Crystal, Space group, Case, Functional, Remark, Result, observed
hexagonal Ti₅GaSb₃, "P6₃/mcm, hexagonal", -, DFT-r2SCAN, -, V/N 17.8 Å³/atom, -
trigonal ZnMnS₂, "P3m1, trigonal", "(112̄0) slab, outermost layer ZnMnS₂, subsurface ZnMnS₂", DFT-r2SCAN, -, local moment on the manganese atoms nearest the surface 4.17 μB, -
alpha-ferric oxide, -, "pair of Fe_O and O_Fe antisite defects, charge: 0", r²SCAN+U, "ends as another defect, in which an exchanged atom lies far from the site that it was given", ΔE for site exchange of a nearby atom pair 7.63 eV, -
post-perovskite magnesium metagermanate, -, (010) plane strained biaxially by -1%, DFT-r2SCAN, -, static k value 17.9, "unstrained MgGeO3 (Pbca): static permittivity 6.8 (polycrystal, microwave dielectric measurement)"
monoclinic LiBaCrF₆, "P2₁/c, monoclinic", -, r²SCAN+U, -, C11 94.2 GPa; C12 41.5 GPa; C13 50.5 GPa; C22 43.0 GPa; C23 17.6 GPa; C33 77.4 GPa, -
orthorhombic MoIn₂SbO₈, "Cmmm, orthorhombic", -, DFT-r2SCAN, not the ground state, cell parameter a 6.654 angstrom; unit cell dimension b 6.855 angstrom; unit cell dimension c 6.402 angstrom, -
antifluorite potassium telluride, -, -, vdW-DF3-opt2, -, formation energy from the elements -1.04 eV atom⁻¹, -
FeCo, Imma, -, r²SCAN + spin-orbit coupling, -, magneto-crystalline anisotropy energy density K_MCA 0.098 MJ/m³; MCA energy 0.0070 meV per magnetic atom; μ₀H_K 0.10 T; magnetic hardness parameter √(K/(μ₀M_s²)) 0.14; theoretical (BH)_max 188 kJ/m³; spin magnetization μ₀M 2.42 T, "FeCo (phase not stated): saturation magnetisation 2.45 T (nominal 50% Co binary alloy); Fe0.5Co0.5 (alloy): magnetic anisotropy constant -0.0068 MJ/m³ (293 K, K1)"
tetragonal Mg₂RuO₄, "P4₁22, tetragonal", "u: 6.0, double counting: following, bands: r2scan, kelvin: 600", r²SCAN+DMFT at 600 K with U = 6 eV, -, "minimum of the magnetic-ion character at the VBM and at the CBM (DMFT, 0 if gapless or if the gap is set by a wide band) 0.00 %", -
Sc2TiNi2, Immm, -, DFT-r2SCAN, -, σ_abs/V for a small spherical nanoparticle in water at λ = 400–700 nm 17 μm²/μm³; σ_abs/V for a small spherical nanoparticle in water at λ = 700–1350 nm 4.8 μm²/μm³, -
LiGaSSe, I212121, -2% biaxial strain in the (010) plane, SevenNet-0 (machine-learned potential), -, V/N 21.8 Å³/atom, -
monoclinic RbCuAl(PO₄)₂, "P2₁/c, monoclinic", -, DFT-r2SCAN, -, V/N 12.7 Å³/atom, -
tetragonal FeBi₂, "I4/mcm, tetragonal", -, DFT-r2SCAN, -, total magnetic moment per atom 0.00 Bohr magnetons per atom, -
monoclinic La₃Rh₄In₂, "C2/m, monoclinic", -, DFT-r2SCAN, -, closest Rh–In contact distance 2.69 angstrom; closest La–Rh contact distance 2.80 angstrom, -
tetragonal FeNi₂Pd₉, "P4/mmm, tetragonal", -, DFT-r2SCAN, -, occupation n_3d per Fe atom 6.3; Fe 3d-band center vs. EF (occupied states) -4.06 eV; occupation n_3d per Ni atom 8.7; Ni 3d-band center vs. EF (occupied states) -1.88 eV; occupation n_4d per Pd atom 9.3; Pd 4d-band center vs. EF (occupied states) -2.93 eV, -
α-alumina, -, V_O–Si_Al center, DFT-r2SCAN, Si_Al–v_O can rearrange into a lower defect, metastable trap level Et − Ev (1+/0) 5.68 eV; metastable trap level Et − Ev (0/1-) 5.38 eV, -
orthorhombic PuWB₄, "Pbam, orthorhombic", -, DFT-r2SCAN, -, resistivity–mean free path product along the worst axis 344 ×10⁻¹⁶ Ω m², -
hexagonal BaSrGa₂Si₂, "P6₃/mmc, hexagonal", -, DFT-r2SCAN, -, C11 135 GPa; C12 33.2 GPa; C13 23.2 GPa; C33 89.6 GPa; C44 41.1 GPa, -
monoclinic CoSbF₅, "C2/c, monoclinic", 121Sb Mössbauer spectrum, DFT-r2SCAN, -, Sb Mössbauer isomer shift with respect to InSb -7.54 mm/s; Sb quadrupole interaction eQV_zz 13.70 mm/s; EFG tensor eigenvalue Vzz for Sb -31.3 ×10²¹ V/m²; η of the EFG at Sb 0.38, -
orthorhombic Sm₂TiO₅, -, -, DFT-r2SCAN, -, Fröhlich polaron coupling constant for holes 4.10; hole polaron binding energy 305 meV; average LO phonon energy 71 meV, -
rhombohedral Cr2S3, R-3, -, DFT-r2SCAN, -, EFG tensor eigenvalue Vzz for S 3.61 ×10²¹ V/m²; η of the EFG at S 0.33; S NQCC (absolute value) 6.06 MHz; frequency of the uppermost S NQR line 3.09 MHz, -
YSc8, I4/mmm, -, DFT-r2SCAN, -, CIELAB lightness L* 72; CIELAB a* 3; CIELAB b* 2; chroma C* 4, -
rhombohedral CaPd₄CuSn₂, "R3̄m, rhombohedral", -, DFT-r2SCAN, -, Fermi-level DOS including spin-orbit effects 0.42 per eV per atom, -
La2Rh3IrP4, P-4m2, -, DFT-r2SCAN, -, occupation n_5d per La atom 2.3; La 5d-band center vs. EF (occupied states) -3.15 eV; occupation n_4f per La atom 0.2; La 4f-band center vs. EF (occupied states) -2.20 eV; occupation n_4d per Rh atom 8.2; Rh 4d-band center vs. EF (occupied states) -3.40 eV, -
tetragonal Tl₂CdZnF₆, "P4/mmm, tetragonal", (001) plane strained biaxially by +1.2%, optB88-vdW, -, strain energy 2.132 meV per atom; ⟨σ∥⟩ (tension positive) 1.734 GPa, -
powellite (calcium molybdate), -, "+1% biaxial strain parallel to (110), zero out-of-plane strain", DFT-HSE06, -, softest optical mode frequency at q = 0 (negative if unstable) 113.3 cm⁻¹, -
I4̄2d magnesium germanium arsenide (110)/P6₃mc cadmium sulfide (101̄0) junction, -, -, r²SCAN+rVV10, -, work of separation per unit area 0.71 J m⁻²; minimum interfacial distance 2.29 angstrom; interface dipole -0.19 eV, -
titanium aluminide (101)/tantalum hemicarbide (011̄1) interface, -, -, r²SCAN+rVV10, -, interface separation energy 3.96 J m⁻²; interfacial work of adhesion (bounded above by 2γ of the metal) 3.96 J m⁻²; θc 21.3 deg; equilibrium interfacial distance d0 2.21 angstrom, -
A15 Zr₃Sn, "Pm3̄n, cubic", -, DFT-r2SCAN, -, real part of the dielectric function at 633 nm -5.0; ε2 at 633 nm 19, -
monoclinic Li₃LaBi₂S₆, "C2/m, monoclinic", -, DFT-HSE06, -, calculated band gap 2.74 eV, -
KHf(CO3)(PO4), P21, -, DFT-r2SCAN, -, electron effective mass along [010] 2.7 m_0; a-axis electron effective mass 7.3 m_0, -
orthorhombic NbW₂, "Cmme, orthorhombic", -, rMS-RPBEl, -, electronic density of states near the Fermi level (within about 0.2 eV) 0.474 states/eV per atom, -